DFT results

Compound, Symmetry, System, Method, Remark, Result, expt.
Pd2PtCu2, "Pm, no. 6", -, r2SCAN, -, density of states N(E) averaged over approximately EF ± 0.4 eV 0.797 states/eV per atom, -
ordered W0.625Mo0.375, "P4/mmm, no. 123", -, optB88-vdW, -, density of states N(E) averaged over approximately EF ± 0.4 eV 0.571 states/eV per atom, -
Sr2MgCu3As4, "C222, no. 21", -, HSE06, -, density of states N(E) averaged over approximately EF ± 0.4 eV 0.098 states/eV per atom, -
Ti2Se3, "P21/m, no. 11", -, HSE06, "doubtful: the average over energy may be far from the value at the Fermi level itself, and can even change the other way", density of states N(E) averaged over approximately EF ± 0.4 eV 0.251 states/eV per atom, -
Ti2RuNiGe2, "Pmn21, no. 31", -, LDA, -, density of states N(E) averaged over approximately EF ± 0.4 eV 0.695 states/eV per atom, -
Sc2CrC2, "C2/m, no. 12", "cobalt dopant on a chromium site (CoCr), sublattice concentration 1/6", PBEsol, -, density of states N(E) averaged over approximately EF ± 0.4 eV 0.597 states/eV per atom, -
ZrIrAs, P31m, "neutral As vacancy (next to 3 Ir and 6 Zr), 27-atom cell", PBEsol+SOC, -, density of states N(E) averaged over approximately EF ± 0.4 eV 0.592 states/eV per atom, -
Ni8AuInSn2, "P3m1, no. 156", pressure: 8 GPa, r2SCAN, -, density of states N(E) averaged over approximately EF ± 0.4 eV 0.751 states/eV per atom, -
Pt3Ni4, "R3m, no. 160", -, LDA, -, density of states N(E) averaged over approximately EF ± 0.4 eV 1.580 states/eV per atom; spin polarization P close to the Fermi level -44.51 %; largest local magnetic moment (spin contribution) 0.716 μ_B, -
hexagonal MoP, -, -, r2SCAN, -, density of states N(E) averaged over approximately EF ± 0.4 eV 0.392 states/eV per atom; G_Hill 145.4 GPa; Hill Young's modulus EH 360.3 GPa; elastic modulus C11 364.8 GPa; elastic modulus C12 125.1 GPa; elastic modulus C13 152.2 GPa, -
TiRu6Al5, C2/m, -, PBEsol, -, density of states N(E) averaged over approximately EF ± 0.4 eV 0.747 states/eV per atom, -
Fe4Co3Ni, Pmmm, -, r2SCAN, -, density of states N(E) averaged over approximately EF ± 0.4 eV 0.679 states/eV per atom; spin polarization P close to the Fermi level -60.29 %; largest local magnetic moment (spin contribution) 3.118 μ_B, -
Hf2PSe2, "R-3m, no. 166", -, r2SCAN+D3(BJ), -, density of states N(E) averaged over approximately EF ± 0.4 eV 0.278 states/eV per atom, -
TiCoSi, "P-62m, no. 189", "cadmium dopant on a titanium site (CdTi), sublattice concentration 1/9", HSE06, "doubtful: the average over energy may be far from the value at the Fermi level itself, and can even change the other way", density of states N(E) averaged over approximately EF ± 0.4 eV 0.346 states/eV per atom, -
YRh2Sn, "P4/mmm, no. 123", "neutral yttrium antisite on the tin site (YSn), 32-site supercell", r2SCAN, -, density of states N(E) averaged over approximately EF ± 0.4 eV 0.471 states/eV per atom, -
NbWS3Se, -, "Br substituting for Se in a sheet, 1 in 6", HSEsol+SOC, -, density of states N(E) averaged over approximately EF ± 0.4 eV 0.253 states/eV per atom, -
ordered NbAs0.25P0.75, "C2, no. 5", -, PBEsol, -, density of states N(E) averaged over approximately EF ± 0.4 eV 0.256 states/eV per atom; mixing energy relative to NbAs and NbP in the I41md structure 10.92 meV atom⁻¹; G_Hill 112.6 GPa; Hill Young's modulus EH 283.9 GPa; maximum phonon frequency at Γ (simulation cell) 406.5 cm^-1; isotropic Poisson ratio (VRH) 0.260, -
PtV2Se6, "C2/m, no. 12", "neutral vanadium self-interstitial, 27-site supercell", TM, -, density of states N(E) averaged over approximately EF ± 0.4 eV 0.468 states/eV per atom; spin polarization P close to the Fermi level 41.35 %; net μ_spin per cell 10.95 μ_B; largest local magnetic moment (spin contribution) 1.824 μ_B, -
Ti4CN, "I-4m2, no. 119", "superlattice, 1/1 stacking", LDA, -, density of states N(E) averaged over approximately EF ± 0.4 eV 0.642 states/eV per atom, -
Sr2Ca6RhAg, "Fm-3m, no. 225", "lanthanum dopant on a strontium site (LaSr), sublattice concentration 1/8", PBEsol, -, density of states N(E) averaged over approximately EF ± 0.4 eV 0.838 states/eV per atom, -
Hf2TaSn, "Ama2, no. 40", -, mBEEF, -, density of states N(E) averaged over approximately EF ± 0.4 eV 1.104 states/eV per atom; mixing energy relative to Hf3Sn and Ta3Sn in the Pm-3n structure 43.36 meV atom⁻¹, -
ordered Hf0.5Ti0.5Ge2, "Amm2, no. 38", -, r2SCAN, -, density of states N(E) averaged over approximately EF ± 0.4 eV 0.330 states/eV per atom, -
RhAgP2O8, C2/m, "+3% biaxial strain in the (001) plane, other dimensions held", PBEsol, -, density of states N(E) averaged over approximately EF ± 0.4 eV 0.538 states/eV per atom; largest local magnetic moment (spin contribution) 0.000 μ_B, -
Li, "Im-3m, no. 229", -, LDA, -, density of states N(E) averaged over approximately EF ± 0.4 eV 0.480 states/eV per atom; direction-averaged Drude plasma frequency 6.883 eV; orientation-averaged ρλ product 8.867 10⁻¹⁶ Ω m², plasma energy = 6.4 eV (Drude fit to optical data)
CdHgZn4Se2Te4, P2, -, PBEsol, -, density of states N(E) averaged over approximately EF ± 0.4 eV 0.052 states/eV per atom; maximum phonon frequency at Γ (simulation cell) 203.6 cm^-1, -
Ti9Al3C2N, "P-3m1, no. 164", (10-10) in-plane biaxial strain of -3.6%, LDA, -, density of states N(E) averaged over approximately EF ± 0.4 eV 0.715 states/eV per atom, -
1T''-NbTe2, -, "gold dopant on a niobium site (AuNb) (site 2 of 2), sublattice concentration 1/9", optB88-vdW, -, density of states N(E) averaged over approximately EF ± 0.4 eV 0.534 states/eV per atom, -
Fe2InSi, "P4/mmm, no. 123", (100)-layered antiferromagnetic order, vdW-DF-cx, -, density of states N(E) averaged over approximately EF ± 0.4 eV 1.099 states/eV per atom; largest local magnetic moment (spin contribution) 0.513 μ_B, -
Sc8C2O, C2/m, "neutral C interstitial, 33-atom cell", v2-sregTM, -, density of states N(E) averaged over approximately EF ± 0.4 eV 0.897 states/eV per atom, -
Nb3VGa2C2, P3m1, -, r2SCAN+SOC, -, density of states N(E) averaged over approximately EF ± 0.4 eV 0.442 states/eV per atom, -
Hf5C3Sn2, "P-1, no. 2", -, HSE06, -, density of states N(E) averaged over approximately EF ± 0.4 eV 0.226 states/eV per atom, -
NpP, "Fm-3m, no. 225", "selenium dopant on a phosphorus site (SeP), Se doping level: 25%", PBEsol, -, density of states N(E) averaged over approximately EF ± 0.4 eV 2.995 states/eV per atom; spin polarization P close to the Fermi level 84.39 %; net μ_spin per cell 15.01 μ_B; largest local magnetic moment (spin contribution) 3.298 μ_B, -